Computed values

DFT-HSE06 predicts that Cl2 Hg1 O2 Pb2 (No. 12) has a computed band gap of 3.51 eV. r2SCAN+U gives Cl6 Ga1 Li1 Np1 (No. 102) an atomic volume of 28.1 Å^3/atom. HSE06 + spin-orbit coupling predicts that mobile holes (h⁺) in Ag1 Bi1 S8 Y4 (No. 160) has a maximum S²σ/τ at 300 K of 9.8 ×10¹⁰ W/(m K² s), a maximum S²σ/τ at 600 K of 21 ×10¹⁰ W/(m K² s) and a maximum S²σ/τ at 900 K of 26 ×10¹⁰ W/(m K² s). DFT-r2SCAN gives BiTaO4 (C2/c) an occupation n_6s per Bi atom of 1.8, an occupied Bi 6s band centre relative to the VBM of -8.17 eV, an occupation n_6p per Bi atom of 1.1, an occupied Bi 6p band centre relative to the VBM of -4.00 eV, an occupation n_5d per Ta atom of 2.3 and an occupied Ta 5d band centre relative to the VBM of -4.03 eV. rVV10 gives Pt4S2Se5Te (P3m1) (+0.5% biaxial strain in the (0001) plane) an atomic volume of 21.7 Å^3/atom. r2SCAN+rVV10 gives RbDy2Cl7 (Pnma) (at 300 K) a percentage ratio of third-order to harmonic forces under classical thermal sampling of 20, a four-phonon scattering as a percentage of all scattering of heat-carrying phonons of 23 and a percentage of κ_lat carried by phonon coherences of 34. DFT-r2SCAN predicts that Cs4RbU3O12 (Im-3m) has an occupation n_5p per Cs atom of 5.9, a barycentre of the filled part of the Cs 5p band referenced to the Fermi energy of -6.56 eV, an occupation n_4p per Rb atom of 5.9, a barycentre of the filled part of the Rb 4p band referenced to the Fermi energy of -8.99 eV, an occupation n_6d per U atom of 1.8 and a barycentre of the filled part of the U 6d band referenced to the Fermi energy of -3.12 eV. r2SCAN+rVV10 gives Bi8 I3 Pt5 (No. 12) an elastic stiffness constant C44 of 29.5 GPa, an elastic stiffness constant C55 of 17.1 GPa, an elastic stiffness constant C66 of 12.1 GPa, an elastic stiffness constant C15 of -5.2 GPa, an elastic stiffness constant C25 of -1.6 GPa and an elastic stiffness constant C35 of 14.2 GPa. DFT-r2SCAN gives HgZnF5 (C2/c) a PDOS(EF) of mercury 5d orbitals per eV per atom of Hg of 0.53, a PDOS(EF) of zinc 3d orbitals per eV per atom of Zn of 0.36 and a PDOS(EF) of fluorine 2p orbitals per eV per atom of F of 0.31. r2SCAN with HSE06 band edges gives Li on the Sr site in N8 O6 P6 Sr3 (No. 147) (site 2d, (x, y, z) = (1/3, 2/3, 0.12), μi set by the compound's decomposition phases) (remark: further charges may be stable) an energy of formation for net charge 0 with the electron chemical potential at the VBM of 3.23 eV and an energy of formation for net charge -1 with the electron chemical potential at the VBM of 4.00 eV. optB86b-vdW gives zinc selenite (No. 61) a computed band gap of 4.03 eV. PET-OMAD-S (machine-learned potential) predicts that Al1 Cu1 Ni2 (No. 47) has a bulk modulus of 172 GPa. PBEsol+DMFT gives Ti2Ni6B (Fm-3m) a largest long-lived d-shell local moment in the paramagnetic state of 0.243 μ_B, a largest unscreened (instantaneous) d-shell local moment of 1.614 μ_B and a ratio of the quasiparticle effective mass to the band mass of 1.289. Measurements on C12H8FN3 (P-1) find a volume of 9.83 Å³/atom (120 K, diffraction). r2SCAN+rVV10 predicts that C₁₂H₈FN₃ (No. 2) has an atomic volume of 9.4 Å^3/atom. PBEsol+D4 predicts that Li4 P1 Rb2 Sb1 (No. 25) (fixed Cs₂Li₄PSb cell) has a frequency of the lowest Γ-point optical mode (negative values denote imaginary frequencies) of 35.57 cm-1. DFT-r2SCAN gives olivine NaYGeO₄ a high-frequency edge of the phonon DOS of 854 cm-1, a highest LO phonon frequency at Γ of 854 cm-1, a mean phonon frequency of 350 cm-1, a Debye temperature from the first moment of the phonon density of states of 671 K, a widest phononic band gap of 105 cm-1 and a vibrational zero-point energy of 65.1 meV per atom. r2SCAN+U predicts that LiNi2P3O10 (P21/m) (remark: without LO-TO splitting) has a highest optical phonon frequency at Γ of 1250 cm-1. DFT-r2SCAN predicts that Ge1 S6 Y3 (No. 36) has a Ge–S nearest-neighbor distance of 2.32 Å and an Y–S nearest-neighbor distance of 2.68 Å. DFT-r2SCAN predicts that Ba1 Bi2 La1 Ni2 (No. 164) has a density of states N(E) averaged over approximately EF ± 0.2 eV of 0.706 states/eV per atom. SG4 gives Cd3 Pd2 (No. 164) a ΔEf of -0.25 eV per atom. r2SCAN with HSE06 band edges gives Ni on the Ga site in ordered Ga₀.₅Al₀.₅P (No. 115) an emission FWHM at 300 K for electron capture in charge state 0 of 0.30 eV. In experiments on NH4MnPO4·H2O (Pmn21), the density is 2.49 g/cm³ (orthorhombic). r2SCAN+U+rVV10 predicts that dittmarite-type NH₄MnPO₄·H₂O has a theoretical density of 2.55 g/cm^3. r2SCAN+D3(BJ) gives Cd1 Mg3 Se1 Te3 (No. 160) (at 2 gigapascals) an atomic volume of 30.4 Å^3/atom. r2SCAN+rVV10 gives BaCa3Br8 (R-3m) a Ca quadrupolar coupling constant CQ (absolute value) of 1.63 MHz and a highest pure quadrupole resonance frequency of calcium of 0.345 MHz. PBEsol + spin-orbit coupling gives Au1 Ba1 Sn3 (No. 107) a ħω_p,a of 5.1 eV and a ħω_p,c of 2.1 eV. DFT-HSE06 gives In (I4/mmm) a mean magnitude of the group velocity on the Fermi surface of 17.64 10⁵ m/s. DFT-r2SCAN gives Ag1 Al1 Cu1 Zr1 (No. 216) a L* of 71, an a* coordinate in CIELAB color space of 8, a CIELAB b* of 1 and a C* of 8. DFT-r2SCAN gives Fe1 Ru2 Ta3 (No. 65) (remark: metallic, and in good metals electrons carry most of the heat) a ratio of bulk to shear moduli (K/G) of 2.86, a speed of longitudinal sound waves of 5.03 km/s, a shear sound velocity of 2.46 km/s, an average sound velocity of 2.76 km/s, a ΘD of 331 K and a minimum lattice thermal conductivity of 0.90 W/(m·K). DFT (LDA) gives Pt2 Zr1 (No. 71) a density of states N(E) averaged over approximately EF ± 0.2 eV of 0.592 states/eV per atom and a mean magnitude of the group velocity on the Fermi surface of 3.760 10⁵ m/s. DFT-r2SCAN gives Co4 Sb2 Sc1 (No. 136) a plasma frequency ωp of 2.44 eV, a Fermi-surface rms average of vF of 2.63 ×10⁵ m/s, a figure of merit ρ0λ of 27.8 ×10⁻¹⁶ Ω m², a minimum plasma energy ħω_p of 1.76 eV, a largest intraband plasma frequency of 3.42 eV and a ρ0λ along the best axis of 14.7 ×10⁻¹⁶ Ω m². r2SCAN+rVV10 predicts that Se4 Ta1 Ti1 (No. 10) has a ΔEf of -1.12 eV per atom. DFT-r2SCAN predicts that Ce1 Mg1 Ni1 (No. 189) has a theoretical density of 6.105 g/cm^3, an average distance from each atom to its closest neighbor of 2.772 Å, a cell parameter a of 7.418 Å, a c-axis lattice parameter of 3.820 Å and an average distance from the Mg site to its 12 nearest neighbors of 3.057 Å.